Li2O (fluorite, Fm-3m, Z = 4) was studied experimentally, and its unit cell volume equals 98.16 Å³. Rb2CoH12S2O14 (P21/c, Z = 2, 293 K, diffraction) was studied experimentally, and its unit cell volume equals 686.1 Å³. AlCl3(H2O)6 (chloraluminite, R-3c, hexagonal axes, 132 atoms per cell) was studied experimentally, and its unit cell volume equals 1444 Å³. Mn3P (I-4, 32 atoms per cell, diffraction) was studied experimentally, and its unit cell volume equals 388.2 Å³. As measured, DyBRh3 (Pm-3m, Z = 1, diffraction) is found to have a unit cell volume of 72.41 Å³. GaBiO3 (Pcca, Z = 4, time-of-flight neutron powder diffraction) was studied experimentally, and its unit cell volume equals 276.3 Å³. As measured, C3H5N5 (P21/c, 52 atoms per cell, 298 K, diffraction) is found to have a unit cell volume of 468.6 Å³. Sn (α, Fd-3m, 8 atoms per cell) was studied experimentally, and its unit cell volume equals 272.1 Å³. Na6CdS4 (hexagonal, P63mc, 22 atoms per cell) was studied experimentally, and its unit cell volume equals 502.7 Å³. CeO2 (CaF2 structure, Fm-3m, Z = 4) was studied experimentally, and its unit cell volume equals 160.1 Å³. FeSn (B35, P6/mmm, Z = 3) was studied experimentally, and its unit cell volume equals 107.6 Å³. Eu2C(NO)2 (P-3m1, 7 atoms per cell, powder X-ray diffraction) was studied experimentally, and its unit cell volume equals 103.5 Å³.